- ThSeO (P4/nmm, Z = 2, single crystal, 100 K, single-crystal X-ray diffraction): cell volume V (measured) 113 Å³
- HgTe (F-43m, Z = 4, diffraction): cell volume V (measured) 270 Å³
- YbB12 (cubic UB12-type, Fm-3m, Z = 4, quoted from earlier work): cell volume V (measured) 417 Å³
- Ga8BIr4 (I41/acd, Z = 8, diffraction): cell volume V (measured) 1540 Å³